{"formula": "L12 TiPd3", "xc": "PBEsol", "density ρ [g/cm^3]": 10.55, "mean nearest-neighbour (NN) spacing [Å]": 2.734, "cell parameter a [Å]": 3.866, "average nearest-neighbor distance at the 12-coordinate Pd site [Å]": 2.734, "experiment": "a = 3.82 Å (diffraction)"}
{"formula": "Heusler ScPd2Al", "xc": "r2SCAN", "hyperbolic bandwidth [eV]": 0.00, "CIE 1976 a,b chroma": 20, "CIELAB L*": 69, "a* (CIE 1976 L*a*b*)": 18, "b* component in CIE L*a*b* color space": 8, "smallest eigenvalue of the plasma frequency tensor [eV]": 5.94}
{"formula": "CdAtIO6", "sg": "P2_12_12_1", "xc": "r2SCAN+D4", "static dielectric constant κ": 16}
{"formula": "TiZnSi", "sg": "P4/nmm", "xc": "r2SCAN", "magnetic moment [μB per atom]": 0.0}
{"formula": "BaSe3", "sg": "P-42_1m", "xc": "PBEsol", "elastic modulus C13 [GPa]": 21.68, "elastic modulus C33 [GPa]": 53.75, "elastic modulus C44 [GPa]": 29.11, "Poisson's ratio (Voigt–Reuss–Hill average)": 0.233, "longitudinal sound velocity vl (polycrystalline) [km/s]": 3.411, "polycrystalline shear wave velocity [km/s]": 2.012}
{"formula": "IrZr", "sg": "Pm-3m", "xc": "PBEsol", "average DOS within approximately ±0.2 eV of the Fermi level [states/eV per atom]": 0.893, "mean carrier speed at the Fermi energy [10⁵ m/s]": 6.075}
{"formula": "BiAlSb2Te6", "sg": "R3m", "case": "+2.4% equibiaxial strain in (0001)", "xc": "r2SCAN+D3(BJ)", "ΔE vs. the undeformed cell [meV/atom]": 8.302, "average in-plane stress (tensile positive) [GPa]": 1.712}
{"formula": "Sc2ZrSi2", "sg": "P4/mbm", "xc": "r2SCAN", "largest atomic magnetic moment [μB]": 0.27, "saturation magnetisation μ_0M_s [T]": 0.00, "abs((N_↑ − N_↓)/(N_↑ + N_↓)) at EF [%]": 0.0, "magnetic energy difference ΔE = E_other − EFM (lowest-energy other order) [meV per magnetic atom]": -5}
{"formula": "MgZnTe2", "sg": "P-4m2", "case": "+1% equibiaxial strain in (001)", "xc": "PET-OMAD-S (machine-learned potential)", "lattice thermal conductivity at 300 K, averaged over x, y and z [W/mK]": 10.42, "κL (⊥ c, 300 K) [W/mK]": 11.06, "phonon thermal conductivity along the c-axis at 300 K [W/mK]": 9.151, "isotropic average of the lattice thermal conductivity tensor at 300 K in the absence of isotopic disorder [W/mK]": 10.75}
{"formula": "HgTaO3", "sg": "P-31m", "xc": "r2SCAN+D4", "E_form [eV/atom]": -2.3}
{"formula": "EuPdGe", "sg": "Pnma", "xc": "r2SCAN", "density ρ [g/cm^3]": 8.80, "cohesive energy Ec [eV/atom]": 4.21, "density of states at the Fermi energy [per eV per atom]": 0.82}
{"formula": "Li2Ni3RhO8", "sg": "C2/m", "xc": "r2SCAN+U", "density ρ [g/cm^3]": 5.11, "formation energy ΔEcp relative to the most competing phases [meV/atom]": 14, "density of states at the Fermi energy [per eV per atom]": 0.32}